Computed values

GGA-PBEsol gives SrZn₅ (F-43m, No. 216) a DOS near EF (about ±0.2 eV) of 0.383 states/eV per atom.

HSE gives Sr₂Ca₃Sb₄ (100) (P2₁/c, No. 14) (Sb-terminated, with Sr beneath, from the bulk band edges) a surface ionization potential (IP) of 4.72 eV.

r2SCAN+rVV10 gives C₈H₁₂O₅ (P-1, No. 2) a me* of 7.70 m0.

r²SCAN gives La₆Mg₂CoRu (Fm-3m, No. 225) an average Bader volume of La of 30.9 Å³, an average Bader volume of Mg of 44.5 Å³, an average Bader volume of Co of 22.2 Å³ and an average Bader volume of Ru of 27.9 Å³.

Meep, on r2SCAN predicts that Zr₂SnO₂ (I4/mmm, No. 139) has a wire-grid polarizer extinction ratio at 365 nm of 28.6 dB and a 365 nm transmittance as a wire-grid polarizer of 65 %.

evGW@r2SCAN gives BaSrScNbO₆ (Cm, No. 8) (under biaxial strain of +1% in the (001) plane, other dimensions fixed) a computed VBM–CBM gap of 5.23 eV.

r2SCAN+rVV10 gives C₁₂H₁₂FeO₆ (P2₁/c, No. 14) a magnetization M of 0.13 μB/atom.

r2SCAN+rVV10 gives Cs₄HTeI (I4mm, No. 107) an energy above hull (E_hull) of 36 meV/atom, an atomization energy per atom of 2.47 eV per atom, a crystal density of 4.07 g/cc and an E_form (SOC) of -1.123 eV per atom.

HSE predicts that Al on the Ga site next to Ti on the Ga site in beta-gallium sesquioxide (C2/m, No. 12) has a defect magnetic moment μ in the q = +1 state of 0 μB and a defect magnetic moment μ in the q = 0 state of 1 μB.

r²SCAN gives Y₆Mg₉Co₂ (Pnnm, No. 58) an atomic volume of 24.7 Å³ per atom.

G0W0@HSE06 predicts that chrysoberyl (beryllium aluminium oxide) (with r2SCAN cell and atomic positions) has a computed VBM–CBM gap of 10.34 eV. When it is measured, the band gap is 9.0 eV (chrysoberyl, single crystal).

r2SCAN+rVV10 predicts that Mg₄MnSe₅ (I-4, No. 82) (at T = 300 K) has a phonon thermal conductivity of 16 W/(m K), an isotopically pure lattice thermal conductivity of 17 W/(m K), a polycrystalline lattice thermal conductivity (100 nm grain size) of 6.8 W/(m K), a thermal diffusivity α (lattice only) of 11 mm²/s, an isochoric volumetric heat capacity of 1.48 MJ/(m³ K) and a mode-heat-capacity-weighted average anharmonic linewidth as a percentage of frequency of 0.87.

HSE06 + spin-orbit coupling gives hole transport in CuSnSbSe₃ (P2₁/m, No. 11) a maximum power factor divided by relaxation time at room temperature of 12 ×10¹⁰ W/(m K² s), a maximum power factor divided by relaxation time at 600 K of 33 ×10¹⁰ W/(m K² s) and a maximum power factor divided by relaxation time at 900 K of 59 ×10¹⁰ W/(m K² s).

HSE predicts that Tl₂GaBr₃ (Immm, No. 71) has a computed VBM–CBM gap of 2.36 eV.

AM05 gives Fe₆TlSn (P4/mmm, No. 123) (remark: doubtful: it includes the strain energy of another functional's geometry) a formation energy of 0.26 eV per atom.

r2SCAN+rVV10 shifted to the HSE06 gap gives Ge₄SeS₃ (Pm, No. 6) a computed energy difference ΔE (absorption onset minus band gap) of 0.07 eV, an absorption threshold for vertical transitions at α = 10 μm⁻¹ of 1.68 eV and an ideal PCE at 0.5 μm absorber thickness (direct transitions only) of 30.1 %.

r2SCAN+rVV10 predicts that TlAg₂RhCl₈ (P2/m, No. 10) has a computed Eg^dir (with SOC) of 0.52 eV.

HSE06+D3 gives InSiTe₃ (P-31m, No. 162) a computed direct gap Eg^dir of 1.25 eV, a crystal density of 6.01 g/cc and a ΔE vs. competing phases of -61 meV/atom.

PBEsol+U gives Pd2OF3 (Pm) a max. longitudinal piezo coefficient e of 0.25 C/m², a longitudinal piezoelectric d constant maximised over direction of 2.6 pC/N, a highest shear-mode piezoelectric charge coefficient of 6.9 pC/N, a magnitude of the hydrostatic piezoelectric coefficient dh of 1.7 pC/N, a maximum longitudinal piezoelectric voltage coefficient of 22.7 mV m/N and a maximum thickness-mode electromechanical coupling coefficient k_t² of 0.3 %.

r2SCAN+U predicts that CuFeCrO₄ (P4₁22, No. 91) has a 3d orbital population per Cu atom (occupied states) of 9.2, a centroid of the occupied Cu 3d PDOS (E_VBM = 0) of -3.78 eV, a 3d orbital population per Fe atom (occupied states) of 5.6, a centroid of the occupied Fe 3d PDOS (E_VBM = 0) of -6.33 eV, a 3d orbital population per Cr atom (occupied states) of 4.1 and a centroid of the occupied Cr 3d PDOS (E_VBM = 0) of -2.35 eV.

r²SCAN predicts that NaPbBrF₂ (P4mm, No. 99) has a formation energy of -2.29 eV per atom.

r²SCAN gives MnFeGa (Pnma, No. 62) a zz component of the Mn electric-field-gradient tensor in its principal axis system of -2.06 ×10²¹ V/m², a η of the EFG at Mn of 0.92, an absolute value of the nuclear quadrupole coupling constant of manganese of 16.4 MHz, a highest zero-field quadrupole resonance frequency of the Mn nuclei of 4.40 MHz, a zz component of the Fe electric-field-gradient tensor in its principal axis system of 2.96 ×10²¹ V/m² and a η of the EFG at Fe of 0.76.

harmonic phonons (r2SCAN+U, with PBEsol+U's Born charges) predicts that CaV3O8 (C2/m) has a minimum Γ-point optical phonon frequency using r2SCAN with a Hubbard U correction (imaginary modes negative) of 88 1/cm, an ω_max(Γ) (r2SCAN+U, no LO-TO splitting) of 975 1/cm, a lowest phonon frequency at cell-doubling wave vectors (r2SCAN+U, negative if imaginary) of -32 1/cm, a lowest phonon frequency ω_min in r2SCAN+U (negative if imaginary, otherwise set to 0) of -32 1/cm and a maximum phonon frequency (r2SCAN+U) of 1009 1/cm.

HSE06 + spin-orbit coupling predicts that Ba₂Cu₂S₃ (C2/m, No. 12) has a ratio of electrical conductivity to relaxation time at 900 K without doping of 0.00097 ×10¹⁸ per Ω m s.

r²SCAN predicts that Ra2Ge (Fm-3m) has an atomic volume of 46.9 Å³ per atom.

LDA predicts that Rb₂NaGaI₄ (P2/m, No. 10) (keeping the K₂NaGaI₄ lattice) has a computed Eg (direct) of 2.910 eV.

GGA-PBEsol predicts that CoNi₃ (R-3m, No. 166) has a DOS near EF (about ±0.4 eV) of 1.375 states/eV per atom, a spin polarization near the Fermi level of -72.57 %, a shear modulus (VRH average) of 114.7 GPa, an isotropic Young's modulus in the Voigt–Reuss–Hill (VRH) scheme of 295.9 GPa, a maximum spin magnetic moment on a single atom of 1.687 μB and an isotropic Poisson ratio (VRH) of 0.290. In the lab, CoNi3 (alloy, Fm-3m) shows an ordered moment of 1.9 μB (for Co, neutron diffuse scattering).

r²SCAN gives interstitial Cu in ZnBeGe₂N₄ (I-4, No. 82) (remark: with the framework broken) a binding energy Eb of one inserted Cu atom of -5.46 eV.

r2SCAN+rVV10 predicts that CsBeBr₃ (C2/m, No. 12) has a mh* at 13° from [10−1] of 3.1 m0, a hole mass along the b-axis of 4.2 m0 and a mh* at 24° from [101] of 6.8 m0.

r²SCAN gives Ba₂Ag₆ZnSn (R-3m, No. 166) an atomic volume of 26.0 Å³ per atom.

r²SCAN predicts that LaBiO₄ (C2/c, No. 15) has a square root of the a-axis mean-square displacement of La at 298 K of 0.069 Å, a La rms displacement from equilibrium along b, ⟨u_b²⟩^(1/2), at 298 K of 0.069 Å, a La c-axis RMS displacement at 298 K of 0.075 Å, a square root of the a-axis mean-square displacement of Bi at 298 K of 0.064 Å, a Bi rms displacement from equilibrium along b, ⟨u_b²⟩^(1/2), at 298 K of 0.070 Å and a Bi c-axis RMS displacement at 298 K of 0.058 Å.

GGA-PBEsol predicts that Y₃Ru₂Zn (P4/mmm, No. 123) has a bulk modulus of 95 GPa.